Re2Se3S in P-1 was studied in r2SCAN+rVV10, where its atomic volume equals 20.4 Å3/atom.
tetragonal TaTiW₂ in No. 123 was studied in r2SCAN, where its atomic volume equals 16.4 Å3/atom.
c-boron nitride (-4.5% (001) biaxial strain) was studied in PBEsol (remark: without LO-TO splitting), where its highest optical phonon frequency at Γ equals 1144 cm⁻¹. Measurements on unstrained BN (zinc blende (cubic), F-43m) find a highest zone-centre phonon of 1056 cm⁻¹ (Raman scattering).
Within r2SCAN+rVV10, from the optical spectrum, rhombohedral ClHY in No. 166 is found to have an intraband plasma frequency of 1.50 eV.
tetragonal AgRu₃ in No. 123 was studied in PBEsol, where its atomic volume equals 14.2 Å3/atom.
trigonal Cl₁₂Na₂PbZn₃ in No. 162 was studied in rev-vdW-DF2, where its ΔE_f equals -1.26 eV per atom.
Within PBEsol, B2 AlIr (-1% (001) biaxial strain) is found to have a min. optical phonon freq. at Γ (imag. as negative) of 294.3 cm⁻¹.
Within r2SCAN+rVV10, Er3CuSiS7 in P63 (remark: 4f moments left out) is found to have a net magnetic moment μ of 0.00 Bohr magnetons per atom.